First-principles data

| formula | space group | functional | result | experimental value |
|---|---|---|---|---|
| ordered Sc₂Te₀.₅Se₀.₅ | No. 11 | DFT-r2SCAN | E_above_hull 103 meV/atom; cohesive energy per atom 4.46 eV atom⁻¹; DOS at EF 0.65 per eV per atom; Sommerfeld parameter γ from the bare DOS at EF 4.56 mJ/(mol K²); ρ 4.82 g/cm3; formation energy per atom including spin-orbit coupling -0.969 eV atom⁻¹ | - |
| TiVMoMn | F-43m | DFT-r2SCAN | E_above_hull 70 meV/atom; cohesive energy per atom 4.65 eV atom⁻¹; DOS at EF 0.94 per eV per atom; Sommerfeld parameter γ from the bare DOS at EF 8.84 mJ/(mol K²); ρ 7.19 g/cm3 | - |
| CaAu4ZnIn2 | R-3m | DFT-r2SCAN | E_above_hull 74 meV/atom; cohesive energy per atom 3.17 eV atom⁻¹; DOS at EF 0.30 per eV per atom; Sommerfeld parameter γ from the bare DOS at EF 5.60 mJ/(mol K²); ρ 11.38 g/cm3; formation energy per atom including spin-orbit coupling -0.415 eV atom⁻¹ | - |
| La-Au-Ga compound La₂AuGa₁₂ | No. 125 | DFT-r2SCAN | E_above_hull 17 meV/atom; cohesive energy per atom 3.46 eV atom⁻¹; DOS at EF 0.27 per eV per atom; Sommerfeld parameter γ from the bare DOS at EF 9.6 mJ/(mol K²); ρ 7.20 g/cm3; formation energy per atom including spin-orbit coupling -0.438 eV atom⁻¹ | - |
| Sr-Au-Zn-Al compound SrAu₂ZnAl | No. 119 | DFT-r2SCAN | E_above_hull 10 meV/atom; cohesive energy per atom 3.36 eV atom⁻¹; DOS at EF 0.47 per eV per atom; Sommerfeld parameter γ from the bare DOS at EF 5.60 mJ/(mol K²); ρ 8.88 g/cm3; formation energy per atom including spin-orbit coupling -0.646 eV atom⁻¹ | - |
| strontium nickel rhodium antimonide (SrNiRhSb₂) | No. 129 | DFT-r2SCAN | E_above_hull 21 meV/atom; cohesive energy per atom 4.06 eV atom⁻¹; DOS at EF 0.54 per eV per atom; Sommerfeld parameter γ from the bare DOS at EF 6.30 mJ/(mol K²); ρ 7.59 g/cm3; formation energy per atom including spin-orbit coupling -0.662 eV atom⁻¹ | - |
| Nb14WMo | Cmmm | DFT-r2SCAN | E_above_hull 8 meV/atom; cohesive energy per atom 6.50 eV atom⁻¹; DOS at EF 1.20 per eV per atom; Sommerfeld parameter γ from the bare DOS at EF 45.4 mJ/(mol K²); ρ 9.27 g/cm3; formation energy per atom including spin-orbit coupling -0.016 eV atom⁻¹ | - |
| Ba-Rh-Sn compound BaRhSn | No. 12 | DFT-r2SCAN | E_above_hull 0.0 meV/atom; cohesive energy per atom 4.25 eV atom⁻¹; DOS at EF 0.42 per eV per atom; Sommerfeld parameter γ from the bare DOS at EF 3.00 mJ/(mol K²); ρ 6.96 g/cm3; formation energy per atom including spin-orbit coupling -0.673 eV atom⁻¹ | - |
| Ba2SrPt2 | C2/m | DFT-r2SCAN | E_above_hull 59 meV/atom; cohesive energy per atom 4.18 eV atom⁻¹; DOS at EF 0.41 per eV per atom; Sommerfeld parameter γ from the bare DOS at EF 4.80 mJ/(mol K²); ρ 7.22 g/cm3; formation energy per atom including spin-orbit coupling -0.685 eV atom⁻¹ | - |
| BaAl5 | P6/mmm | DFT-r2SCAN | E_above_hull 76 meV/atom; cohesive energy per atom 3.49 eV atom⁻¹; DOS at EF 0.40 per eV per atom; Sommerfeld parameter γ from the bare DOS at EF 5.64 mJ/(mol K²); ρ 3.46 g/cm3 | - |
| YZr2Cu4Ge4 | Immm | DFT-r2SCAN | E_above_hull 31 meV/atom; cohesive energy per atom 4.81 eV atom⁻¹; DOS at EF 0.38 per eV per atom; Sommerfeld parameter γ from the bare DOS at EF 9.9 mJ/(mol K²); ρ 7.57 g/cm3 | - |
| potassium lithium sulfide (KLiS₅) | No. 2 | r²SCAN+rVV10 | E_above_hull 72 meV/atom; cohesive energy per atom 3.17 eV atom⁻¹; DOS at EF 0.08 per eV per atom; Sommerfeld parameter γ from the bare DOS at EF 1.33 mJ/(mol K²); ρ 2.13 g/cm3 | - |
| lanthanum silver oxide (LaAgO) | No. 129 | DFT-r2SCAN | E_above_hull 43 meV/atom; cohesive energy per atom 5.34 eV atom⁻¹; DOS at EF 0.15 per eV per atom; Sommerfeld parameter γ from the bare DOS at EF 1.05 mJ/(mol K²); ρ 6.80 g/cm3 | - |
| yttrium copper antimonide (Y₂CuSb) | No. 38 | DFT-r2SCAN | E_above_hull 53 meV/atom; cohesive energy per atom 4.44 eV atom⁻¹; DOS at EF 0.47 per eV per atom; Sommerfeld parameter γ from the bare DOS at EF 4.44 mJ/(mol K²); ρ 6.13 g/cm3; formation energy per atom including spin-orbit coupling -0.767 eV atom⁻¹ | - |
| Co-Rh-Pd compound CoRhPd₄ | No. 12 | DFT-r2SCAN | E_above_hull 79 meV/atom; cohesive energy per atom 4.37 eV atom⁻¹; DOS at EF 0.88 per eV per atom; Sommerfeld parameter γ from the bare DOS at EF 12.42 mJ/(mol K²); ρ 11.38 g/cm3 | - |
| bismuth niobium telluride (BiNb₃Te₃) | No. 176 | r²SCAN+rVV10 | E_above_hull 54 meV/atom; cohesive energy per atom 4.72 eV atom⁻¹; DOS at EF 0.36 per eV per atom; Sommerfeld parameter γ from the bare DOS at EF 6.02 mJ/(mol K²); ρ 7.84 g/cm3; formation energy per atom including spin-orbit coupling -0.383 eV atom⁻¹ | - |
| LaY2ScSb4 | P2/m | r²SCAN+rVV10 | E_above_hull 45 meV/atom; cohesive energy per atom 4.86 eV atom⁻¹; DOS at EF 0.11 per eV per atom; Sommerfeld parameter γ from the bare DOS at EF 2.16 mJ/(mol K²); ρ 5.90 g/cm3; formation energy per atom including spin-orbit coupling -1.323 eV atom⁻¹ | - |
| Y-Ru-Au compound Y₂RuAu | No. 123 | DFT-r2SCAN | E_above_hull 0.0 meV/atom; cohesive energy per atom 5.16 eV atom⁻¹; DOS at EF 0.54 per eV per atom; Sommerfeld parameter γ from the bare DOS at EF 5.08 mJ/(mol K²); ρ 9.28 g/cm3; formation energy per atom including spin-orbit coupling -0.680 eV atom⁻¹ | - |
| Sc-Cr-Mn compound Sc₃CrMn₈ | No. 1 | DFT-r2SCAN | E_above_hull 58 meV/atom; cohesive energy per atom 3.50 eV atom⁻¹; DOS at EF 0.69 per eV per atom; Sommerfeld parameter γ from the bare DOS at EF 19.6 mJ/(mol K²); ρ 5.18 g/cm3 | - |
| gold bismuth antimonide (Au₃Bi₂Sb) | No. 63 | r²SCAN+rVV10 | E_above_hull 19 meV/atom; cohesive energy per atom 3.22 eV atom⁻¹; DOS at EF 0.43 per eV per atom; Sommerfeld parameter γ from the bare DOS at EF 6.06 mJ/(mol K²); ρ 12.76 g/cm3; formation energy per atom including spin-orbit coupling 0.022 eV atom⁻¹ | - |
| epsilon-OTi | - | r²SCAN+U | E_above_hull 13 meV/atom; DOS at EF 0.10 per eV per atom; Sommerfeld parameter γ from the bare DOS at EF 0.48 mJ/(mol K²); ρ 5.06 g/cm3 | OTi (NaCl type, Fm-3m): density = 4.93 g/cm³ (vacancies on both sublattices) |
| lanthanum ruthenium silicide (LaRuSi₃) | No. 107 | DFT-r2SCAN | E_above_hull 4 meV/atom; cohesive energy per atom 5.58 eV atom⁻¹; DOS at EF 0.37 per eV per atom; Sommerfeld parameter γ from the bare DOS at EF 4.30 mJ/(mol K²); ρ 5.94 g/cm3 | Sommerfeld coefficient = 6.5 mJ/(mol K²) (at a low temperature, by relaxation calorimetry, on a polycrystal) |
| iron iridium gallium germanide (Fe₄Ir₂GaGe) | No. 115 | DFT-r2SCAN | E_above_hull 37 meV/atom; cohesive energy per atom 5.16 eV atom⁻¹; DOS at EF 0.56 per eV per atom; Sommerfeld parameter γ from the bare DOS at EF 10.48 mJ/(mol K²); ρ 12.04 g/cm3; formation energy per atom including spin-orbit coupling -0.200 eV atom⁻¹ | - |
| Hf-Mn compound Hf₂Mn | No. 63 | DFT-r2SCAN | E_above_hull 92 meV/atom; cohesive energy per atom 5.32 eV atom⁻¹; DOS at EF 0.61 per eV per atom; Sommerfeld parameter γ from the bare DOS at EF 4.29 mJ/(mol K²); ρ 11.56 g/cm3; formation energy per atom including spin-orbit coupling -0.006 eV atom⁻¹ | - |